Calculated properties

- Sc2VON2 (P-3m1): harmonic phonons (r2SCAN, with PBEsol+U's Born charges) max. imag. phonon freq. (r2SCAN, listed as negative, 0 if none) 0 1/cm, highest phonon frequency calculated with r2SCAN 666 1/cm, average phonon frequency ⟨ω⟩ calculated with r2SCAN 384 1/cm, upper edge divided by lower edge of the lowest-frequency gap in the r2SCAN phonon spectrum (set to 1 without a gap) 1, r2SCAN ZPE 71.4 meV/atom, r2SCAN vibrational entropy at 298 K 91.8 J/(mol K)
- Y3Cu5 (Cmcm): r2SCAN, harmonic, at constant volume harmonic vibrational heat capacity at 298 K calculated with r2SCAN 192.0 J/(mol K)
- NiAs-type vanadium monosulfide (VS): PBEsol+DMFT Sommerfeld coefficient γ 6.738 mJ/(mol K²)
- YZr2Ni (P4mm): PBEsol+DMFT Sommerfeld coefficient γ 7.900 mJ/(mol K²)
- TaZn8 (I4/mmm): r2SCAN energy above the convex hull 89 meV/atom, crystal binding energy relative to isolated atoms 2.16 eV per atom, electronic density of states at the Fermi level N(EF) 0.40 per eV per atom, band value of the electronic specific heat coefficient 8.46 mJ/(mol K²), D_calc 9.01 g/cc, ΔHf (incl. SOC) 0.036 eV per atom
- Ta3Au2C2 (P-3m1): r2SCAN, harmonic upper edge divided by lower edge of the lowest-frequency gap in the r2SCAN phonon spectrum (set to 1 without a gap) 2.63, r2SCAN ZPE 49.2 meV/atom, r2SCAN vibrational entropy at 298 K 217.7 J/(mol K)
- face-centered cubic gold (Au): PET-OMAD-S (machine-learned potential) mean linear expansion coefficient α at 300 K 16.82 ×10⁻⁶ K⁻¹, Grüneisen parameter at 300 K 3.373, Cp at 300 K 25.78 J/(mol K), standard entropy at 298.15 K 48.52 J/(mol K); vs expt.: linear thermal expansion coefficient 14.2 10⁻⁶/K (fcc, 293 K), Grüneisen parameter 3.03 (fcc, 298 K, from expansion, compressibility and heat capacity), heat capacity 25.4 J/(mol K) (293 K), standard entropy 47.488 J/(mol K) (fcc, 298 K)
- TiPtAuCu (I-4m2): PBEsol+DMFT Sommerfeld coefficient γ 7.232 mJ/(mol K²)
- PtCoNi4 (Pmmm), keeping the MnCoNi4 lattice: PBEsol+DMFT Sommerfeld coefficient γ 98.10 mJ/(mol K²)
- Ba3CaRu2O9 (P-3m1): r2SCAN isochoric heat capacity CV at T = 50 K 63 J/(mol K), isochoric heat capacity CV at T = 100 K 148 J/(mol K), isochoric heat capacity CV at T = 200 K 253 J/(mol K), isochoric heat capacity CV at T = 298 K 304 J/(mol K), isochoric heat capacity CV at T = 600 K 352 J/(mol K), isochoric heat capacity CV at T = 1000 K 366 J/(mol K)
- Nb4W3 (R-3m): PBEsol+DMFT Sommerfeld coefficient γ 14.490 mJ/(mol K²)
- Y3IrAu2Zn3 (P-62m): r2SCAN energy above the convex hull 22 meV/atom, crystal binding energy relative to isolated atoms 4.14 eV per atom, electronic density of states at the Fermi level N(EF) 0.78 per eV per atom, band value of the electronic specific heat coefficient 16.56 mJ/(mol K²), D_calc 9.58 g/cc, ΔHf (incl. SOC) -0.742 eV per atom
- Rb2Pd3S4 (Fddd): r2SCAN isochoric heat capacity CV at T = 50 K 80.1 J/(mol K), isochoric heat capacity CV at T = 100 K 137.7 J/(mol K), isochoric heat capacity CV at T = 200 K 191.7 J/(mol K), isochoric heat capacity CV at T = 298 K 207.9 J/(mol K), isochoric heat capacity CV at T = 600 K 220.5 J/(mol K), isochoric heat capacity CV at T = 1000 K 223.2 J/(mol K)
- Mn2PtTe6 (P-31m): r2SCAN+rVV10 energy above the convex hull 28 meV/atom, crystal binding energy relative to isolated atoms 3.51 eV per atom, electronic density of states at the Fermi level N(EF) 0.38 per eV per atom, band value of the electronic specific heat coefficient 8.01 mJ/(mol K²), D_calc 7.56 g/cc, ΔHf (incl. SOC) -0.381 eV per atom
- gamma-titanium aluminide (TiAl): PBEsol+DMFT Sommerfeld coefficient γ 5.800 mJ/(mol K²)
- BeTe (F-43m): first-order quasi-harmonic phonons in HSE06+D3 (with r2SCAN's k-mesh correction) coefficient of linear thermal expansion αL at 300 K, averaged over directions (HSE06 hybrid functional) 6.6 ×10⁻⁶ K⁻¹, mean linear thermal expansion coefficient from 300 to 1000 K calculated with HSE06 8.3 ×10⁻⁶ K⁻¹, mode-averaged Gruneisen parameter ⟨γ⟩ from HSE06 at T = 300 K 0.83, thermal pressure coefficient γV at 300 K calculated with HSE06 1.30 MPa/K, B_Reuss at 300 K from HSE06 64.9 GPa, constant-pressure heat capacity Cp at 300 K (HSE06) 40.4 J/(mol K); vs expt.: linear thermal expansion coefficient 7.66 10⁻⁶/K (300 K, handbook value), bulk modulus 66.8 GPa